Computed values

marcasite LiO2 [No. 58] was studied in r2SCAN meta-GGA, where its highest spin moment in any atom-centred sphere equals 0.27 Bohr magnetons and its energy difference E_non-AM − E_AM between the most stable non-altermagnetic and altermagnetic orders equals -56 meV per magnetic atom.
Within r2SCAN+U, perovskite VKF3 [No. 221] is found to have a highest spin moment in any atom-centred sphere of 2.26 Bohr magnetons.
Within r2SCAN+U, rhombohedral MnIO2 [No. 166] is found to have a highest spin moment in any atom-centred sphere of 4.13 Bohr magnetons.
tetragonal MnCrSrP2 [No. 119] was studied in r2SCAN meta-GGA, where its highest spin moment in any atom-centred sphere equals 3.54 Bohr magnetons.
ScCrPd6 [P4/mmm] was studied in r2SCAN meta-GGA, where its highest spin moment in any atom-centred sphere equals 3.48 Bohr magnetons.
Rb3YNp2Te6 [C2/m] was studied in r2SCAN+rVV10, where its highest spin moment in any atom-centred sphere equals 3.85 Bohr magnetons.
Within r2SCAN+U, monoclinic FeCoF4 [No. 14] is found to have a highest spin moment in any atom-centred sphere of 3.45 Bohr magnetons, an average spin splitting within 1 eV below the valence band maximum of 0.006 eV, a mean spin splitting ⟨ΔE_s⟩ of the empty bands (lowest 1 eV) of 0.006 eV and an energy difference E_non-AM − E_AM between the most stable non-altermagnetic and altermagnetic orders of 3.4 meV per magnetic atom.
Within r2SCAN meta-GGA, trigonal IrTlIO6 [No. 149] is found to have a highest spin moment in any atom-centred sphere of 0.43 Bohr magnetons.
Within r2SCAN meta-GGA, monoclinic MnCa2Ge2 [No. 12] is found to have a highest spin moment in any atom-centred sphere of 3.86 Bohr magnetons.
Within r2SCAN+U, monoclinic CoAc2CaO6 [No. 14] is found to have a highest spin moment in any atom-centred sphere of 1.01 Bohr magnetons and an energy difference E_non-AM − E_AM between the most stable non-altermagnetic and altermagnetic orders of -0.4 meV per magnetic atom.
Within r2SCAN meta-GGA, tetragonal RuMgSc4 [No. 123] is found to have a highest spin moment in any atom-centred sphere of 0.59 Bohr magnetons.
Within r2SCAN+U, monoclinic CuPbP2O7 [No. 14] is found to have a highest spin moment in any atom-centred sphere of 0.76 Bohr magnetons, an average spin splitting within 1 eV below the valence band maximum of 0.022 eV and a mean spin splitting ⟨ΔE_s⟩ of the empty bands (lowest 1 eV) of 0.005 eV.
triclinic V3Cu5KO13 [No. 2] was studied in r2SCAN+U, where its highest spin moment in any atom-centred sphere equals 0.72 Bohr magnetons.
Within r2SCAN meta-GGA, La3CoSi3 [P-1] is found to have a highest spin moment in any atom-centred sphere of 1.08 Bohr magnetons.
In the lab, Nb2MnBa3O9 (P-3m1) shows an ordered moment of 4.91 μB (for Mn, 1.5 K, neutron powder diffraction). trigonal Nb2MnBa3O9 [No. 164] was studied in r2SCAN+U, where its highest spin moment in any atom-centred sphere equals 4.23 Bohr magnetons.
Within r2SCAN meta-GGA, orthorhombic Gd3O4Br [No. 63] is found to have a highest spin moment in any atom-centred sphere of 6.84 Bohr magnetons and an energy difference E_non-AM − E_AM between the most stable non-altermagnetic and altermagnetic orders of -2.4 meV per magnetic atom.